Calculated properties

## Ca2Mn2P2N (C2/m), (010) surface, 3.7 Å film
PBEsol+DMFT results
coefficient of the T-linear term in the electronic heat capacity: 18.725 mJ/(mol K²)

## hexagonal Co3Pd (P-6m2, #187)
PBEsol+DMFT results
coefficient of the T-linear term in the electronic heat capacity: 85.52 mJ/(mol K²)

## gamma′-NbCo3
PBEsol+DMFT results
coefficient of the T-linear term in the electronic heat capacity: 12.360 mJ/(mol K²)

## orthorhombic CoAg2Ni6Cu6 (Fmm2, #42), 6 GPa
PBEsol+DMFT results
coefficient of the T-linear term in the electronic heat capacity: 157.9 mJ/(mol K²)

## Pd4HgO8 (R-3m), on the lattice of Pd4ZnO8
PBEsol+DMFT results
coefficient of the T-linear term in the electronic heat capacity: 28.08 mJ/(mol K²)

## monoclinic CaLa2Ni4Ga2 (C2/m, #12)
PBEsol+DMFT results
coefficient of the T-linear term in the electronic heat capacity: 16.227 mJ/(mol K²)

## orthorhombic Ta3NbW2Co2 (Pmm2, #25)
PBEsol+DMFT results
coefficient of the T-linear term in the electronic heat capacity: 23.000 mJ/(mol K²)

## Co2TlSe2 (I4/mmm), (101) surface, 3.6 Å film
PBEsol+DMFT results
coefficient of the T-linear term in the electronic heat capacity: 27.815 mJ/(mol K²)

## Rh2In3, film, in (0001) orientation,, film thickness ~11 Å
PBEsol+DMFT results
coefficient of the T-linear term in the electronic heat capacity: 6.965 mJ/(mol K²)

## tetragonal MoCoPd2 (P4/mmm, #123)
PBEsol+DMFT results
coefficient of the T-linear term in the electronic heat capacity: 22.620 mJ/(mol K²)

## monoclinic HfTa2VS8 (P2/m, #10)
PBEsol+DMFT results
coefficient of the T-linear term in the electronic heat capacity: 47.99 mJ/(mol K²)

## CoSnSi (F-43m)
PBEsol+DMFT results
coefficient of the T-linear term in the electronic heat capacity: 4.053 mJ/(mol K²)

## Ba2SrRuO6 (Fm-3m)
PBEsol+DMFT results
coefficient of the T-linear term in the electronic heat capacity: 63.67 mJ/(mol K²)

## B2 RhGa, (110)-oriented surface, 6.4 Å thick
PBEsol+DMFT results
coefficient of the T-linear term in the electronic heat capacity: 2.446 mJ/(mol K²)

## MgTi3N (Pm-3m)
PBEsol+DMFT results
coefficient of the T-linear term in the electronic heat capacity: 8.855 mJ/(mol K²)

## trigonal BaSrRh2O6 (P3m1, #156), +1.2% (0001) biaxial strain
PBEsol+DMFT results
coefficient of the T-linear term in the electronic heat capacity: 20.00 mJ/(mol K²)

## cubic TiPtCuIn (F-43m, #216)
PBEsol+DMFT results
coefficient of the T-linear term in the electronic heat capacity: 5.020 mJ/(mol K²)

## cubic HfTaRu2 (Fm-3m, #225)
PBEsol+DMFT results
coefficient of the T-linear term in the electronic heat capacity: 9.056 mJ/(mol K²)

## orthorhombic Pt5Ni (Amm2, #38)
PBEsol+DMFT results
coefficient of the T-linear term in the electronic heat capacity: 32.652 mJ/(mol K²)

## orthorhombic TaCoPtAl (Pmma, #51)
PBEsol+DMFT results
coefficient of the T-linear term in the electronic heat capacity: 11.224 mJ/(mol K²)

## hexagonal VSn (P6/mmm, #191), (10-10)-oriented surface, 12.5 Å thick
PBEsol+DMFT results
coefficient of the T-linear term in the electronic heat capacity: 5.818 mJ/(mol K²)

## NbTe4 (P4/mcc), +0.75% biaxial strain in the (100) plane
PBEsol+DMFT results
coefficient of the T-linear term in the electronic heat capacity: 3.210 mJ/(mol K²)

## hexagonal Hf4NiGaN2 (P-6m2, #187), same cell size and shape as Hf4ZnGaN2
PBEsol+DMFT results
coefficient of the T-linear term in the electronic heat capacity: 12.280 mJ/(mol K²)

## Cd2Fe3Si (R-3m)
PBEsol+DMFT results
coefficient of the T-linear term in the electronic heat capacity: 168.78 mJ/(mol K²)

## YFe2Ge2 (I4/mmm), +2.25% biaxial strain in the (001) plane
PBEsol+DMFT results
coefficient of the T-linear term in the electronic heat capacity: 15.645 mJ/(mol K²)
observed: unstrained YFe2Ge2 (I4/mmm): Sommerfeld coefficient 100 mJ/(mol K²) (roughly)

## Ir4Co (I4/m)
PBEsol+DMFT results
coefficient of the T-linear term in the electronic heat capacity: 19.050 mJ/(mol K²)

## tetragonal V5Te4 (I4/m, #87), +1.5% shear deformation between [001] and [110]
PBEsol+DMFT results
coefficient of the T-linear term in the electronic heat capacity: 32.283 mJ/(mol K²)

## B20 manganese monogermanide (MnGe), uniaxial [001] strain of +1.5%
PBEsol+DMFT results
coefficient of the T-linear term in the electronic heat capacity: 21.22 mJ/(mol K²)
observed: unstrained MnGe (P213): Sommerfeld coefficient 16 mJ/(mol K²)

## trigonal W2VS5Te (P3m1, #156)
PBEsol+DMFT results
coefficient of the T-linear term in the electronic heat capacity: 12.375 mJ/(mol K²)

## monoclinic NbTi2Te6 (C2/m, #12)
PBEsol+DMFT results
coefficient of the T-linear term in the electronic heat capacity: 14.625 mJ/(mol K²)

## tetragonal BaV2P2 (I4/mmm, #139)
PBEsol+DMFT results
coefficient of the T-linear term in the electronic heat capacity: 12.650 mJ/(mol K²)

## FeB-type titanium monosilicide (TiSi), -0.5% (001) biaxial strain
PBEsol+DMFT results
coefficient of the T-linear term in the electronic heat capacity: 1.380 mJ/(mol K²)